SrPd₂AsP (No. 139) was studied in r2SCAN meta-GGA, where its mean atomic volume equals 19.2 Å3/atom.
Within DFT (PBEsol), BaZrPbO₅ (No. 15) (biaxially strained by -0.5% in the (100) plane) is found to have a mean atomic volume of 16.4 Å3/atom.
MoRh₂Al₅ (No. 8) was studied in DFT (PBEsol), where its mean atomic volume equals 14.4 Å3/atom.
PbB₂ZrS₃O₃ (No. 1) was studied in DFT (PBEsol), where its mean atomic volume equals 16.8 Å3/atom.
3R-CuAlO₂ was studied in r²SCAN+U, where its mean atomic volume equals 9.9 Å3/atom. Experiment gives it a volume of 10.04 Å³/atom (diffraction).
MgV₁₁Ga₈C₄ (No. 5) (spin-restricted) was studied in r2SCAN meta-GGA, where its mean atomic volume equals 12.2 Å3/atom.
Ti₅Ni₄Ru (No. 123) was studied in r2SCAN meta-GGA, where its mean atomic volume equals 13.6 Å3/atom.
IrPt2Cu (Cmmm) was studied in r2SCAN meta-GGA, where its mean atomic volume equals 14.2 Å3/atom.